{"compound": "Ge7STe6", "space_group": "R-3m, no. 166", "method": "SevenNet-0 (machine-learned potential)", "lowest optical phonon at the zone centre (negative if imaginary) [cm⁻¹]": -128.7}
{"compound": "Ta2Co", "space_group": "I4/mcm, no. 140", "system": "(110) in-plane biaxial strain of -1%", "method": "r²SCAN", "lowest optical phonon at the zone centre (negative if imaginary) [cm⁻¹]": 89.18}
{"compound": "BaSrSc4S4Se4", "space_group": "C222, no. 21", "system": "at 4 GPa", "method": "r²SCAN", "lowest optical phonon at the zone centre (negative if imaginary) [cm⁻¹]": -64.62}
{"compound": "Sr2H3Br", "space_group": "P-3m1, no. 164", "method": "SOGGA", "lowest optical phonon at the zone centre (negative if imaginary) [cm⁻¹]": 94.04, "mean electronic relative permittivity": 4.667, "long-wavelength refractive index (mean over directions)": 2.160}
{"compound": "ZrCoBi", "space_group": "F-43m, no. 216", "method": "r²SCAN", "lowest optical phonon at the zone centre (negative if imaginary) [cm⁻¹]": 176.7, "mean lattice thermal conductivity at 300 K [W/(m K)]": 17.72, "mean lattice thermal conductivity at 300 K with a single isotope of each element [W/(m K)]": 18.11, "experimental value": "thermal conductivity = 9 W/(m K) (polycrystal, 295 K, less the electrons' part)"}
{"compound": "Ca2LaTaO6", "space_group": "R-3, no. 148", "method": "GAM", "lowest optical phonon at the zone centre (negative if imaginary) [cm⁻¹]": 100.5, "mean electronic relative permittivity": 4.356, "long-wavelength refractive index (mean over directions)": 2.087, "birefringence (extraordinary less ordinary index)": -0.004}
{"compound": "NbIr", "space_group": "P4/mmm", "system": "+1.6% biaxial strain in the (110) plane, other dimensions held", "method": "GGA-PBEsol", "lowest optical phonon at the zone centre (negative if imaginary) [cm⁻¹]": 136.0}
{"compound": "Al6P5As", "space_group": "C222, no. 21", "method": "GGA-PBEsol", "lowest optical phonon at the zone centre (negative if imaginary) [cm⁻¹]": 107.2, "mean lattice thermal conductivity at 300 K [W/(m K)]": 39.32, "mean lattice thermal conductivity at 300 K with a single isotope of each element [W/(m K)]": 39.32, "mean electronic relative permittivity": 8.516, "long-wavelength refractive index (mean over directions)": 2.918}
{"compound": "Ti2GaN", "space_group": "R3m, no. 160", "method": "LDA", "lowest optical phonon at the zone centre (negative if imaginary) [cm⁻¹]": 124.1}
{"compound": "PtAl3", "space_group": "R-3m, no. 166", "method": "r²SCAN", "lowest optical phonon at the zone centre (negative if imaginary) [cm⁻¹]": 111.5}
{"compound": "Ti2AlRh", "space_group": "P4/mmm, no. 123", "method": "r²SCAN", "lowest optical phonon at the zone centre (negative if imaginary) [cm⁻¹]": 135.0}
{"compound": "In2Al2As3Bi", "space_group": "R3m, no. 160", "method": "PET-MAD-S 1.6 (machine-learned potential)", "lowest optical phonon at the zone centre (negative if imaginary) [cm⁻¹]": 28.55}
{"compound": "YIrH6", "space_group": "R-3m", "method": "HSE06", "lowest optical phonon at the zone centre (negative if imaginary) [cm⁻¹]": 64.09}
{"compound": "Zn5CdTe6", "space_group": "P31m, no. 157", "method": "GGA-PBEsol", "lowest optical phonon at the zone centre (negative if imaginary) [cm⁻¹]": 36.71}
{"compound": "Cs2PbZn2S4", "space_group": "C2/m, no. 12", "method": "GGA-PBEsol", "lowest optical phonon at the zone centre (negative if imaginary) [cm⁻¹]": 44.35, "mean electronic relative permittivity": 5.832, "long-wavelength refractive index (mean over directions)": 2.415}
{"compound": "TiSi2C3", "space_group": "P3m1, no. 156", "method": "r²SCAN", "lowest optical phonon at the zone centre (negative if imaginary) [cm⁻¹]": 65.37, "mean lattice thermal conductivity at 300 K [W/(m K)]": 84.04, "lattice thermal conductivity across the c axis at 300 K [W/(m K)]": 115.4, "mean lattice thermal conductivity at 300 K with a single isotope of each element [W/(m K)]": 93.32}